DFT (r2SCAN) gives CsSrP [P4/nmm] a cell volume per atom of 39.1 Å^3/atom. DFT (r2SCAN) gives Ti4CN [P2/m] a cell volume per atom of 12.8 Å^3/atom. PET-OMat-S (machine-learned potential) predicts that TiMnV4Mo2 [Pmmn] (2 + 2 superlattice) has a cell volume per atom of 14.0 Å^3/atom. DFT-PBEsol predicts that Fe3Ni3Zn2C2 [Fmmm] has a cell volume per atom of 10.3 Å^3/atom. r2SCAN+rVV10 predicts that Ti3AlP4 [Pm] has a cell volume per atom of 16.5 Å^3/atom. r2SCAN+U+rVV10 gives Tl4VCl6 [P4/mnc] a cell volume per atom of 27.6 Å^3/atom. hybrid DFT (HSE06) predicts that Ti2In [Cmcm] (-1.5% biaxial strain in the (001) plane) has a cell volume per atom of 17.8 Å^3/atom. OFR2 gives MgRh2NiC [P4/mmm] (-1.6% biaxial strain in the (110) plane) a cell volume per atom of 12.0 Å^3/atom. DFT-PBEsol predicts that MnNiCd6 [I4/mmm] (at 12 GPa) has a cell volume per atom of 16.0 Å^3/atom. vdW-DF2 predicts that NiGa2Se4 [I-4] has a cell volume per atom of 26.3 Å^3/atom. DFT (r2SCAN) predicts that Cs4U3Mo3O20 [P1] has a cell volume per atom of 19.2 Å^3/atom. Experiment gives Cs4U3Mo3O20 (P1) a volume of 18.76 Å³/atom (diffraction). DFT (r2SCAN) predicts that CoIr2Pt [P4mm] has a cell volume per atom of 13.8 Å^3/atom. DFT (r2SCAN) gives Nb8Mn [I4/mmm] a cell volume per atom of 17.5 Å^3/atom. PET-OMAD-S (machine-learned potential) predicts that ordered Mg0.5Zn0.5O [P3m1] (+3% uniaxial strain along [11-20]) has a cell volume per atom of 11.9 Å^3/atom. DFT (r2SCAN) gives PtAu2Sn3 [R-3c] a cell volume per atom of 21.9 Å^3/atom. DFT (r2SCAN) predicts that Ni2HfAs2 [P-3m1] has a cell volume per atom of 15.8 Å^3/atom. DFT (r2SCAN) gives chalcopyrite CuBS2 a cell volume per atom of 14.1 Å^3/atom. DFT-PBEsol gives ordered Ga0.8Al0.2As0.6Sb0.4 [Imm2] (+0.75% biaxial strain in the (100) plane) a cell volume per atom of 25.3 Å^3/atom. r2SCAN+rVV10 gives TlAg2TaS4 [Ama2] a cell volume per atom of 26.6 Å^3/atom. DFT (r2SCAN) gives Nb12In3Sb [Pmmm] a cell volume per atom of 18.6 Å^3/atom. DFT-PBEsol predicts that RbSiTe2 [I4/mcm] has a cell volume per atom of 32.2 Å^3/atom. r2SCAN+rVV10 predicts that YAgGa [C2/m] has a cell volume per atom of 20.7 Å^3/atom. PET-OMAD-S (machine-learned potential) predicts that Ge4S3Te [R3m] has a cell volume per atom of 23.3 Å^3/atom. hybrid DFT (HSE06) gives SrCa2SSe2 [Immm] (-1.2% biaxial strain in the (001) plane) a cell volume per atom of 26.2 Å^3/atom. DFT (r2SCAN) gives SrAgAl2 [Cmcm] a cell volume per atom of 23.7 Å^3/atom. r2SCAN+rVV10 gives ordered Mg0.4Cd0.2Zn0.4Te [I-4m2] a cell volume per atom of 31.5 Å^3/atom. DFT-PBEsol predicts that Rb2TaBr2I4 [I4/mmm] has a cell volume per atom of 37.1 Å^3/atom. DFT-PBEsol gives ZnSnAsP [I2_12_12_1] a cell volume per atom of 23.6 Å^3/atom. SevenNet-l3i5 (machine-learned potential) predicts that CaOsPtSi2 [I-4m2] has a cell volume per atom of 17.3 Å^3/atom. DFT-PBEsol gives Ta4FeCu3 [P4/mmm] a cell volume per atom of 14.4 Å^3/atom. DFT (r2SCAN) gives TaAl [Immm] a cell volume per atom of 17.3 Å^3/atom. PET-OMat-S (machine-learned potential) predicts that Ag2Te2S [C2/m] has a cell volume per atom of 27.9 Å^3/atom.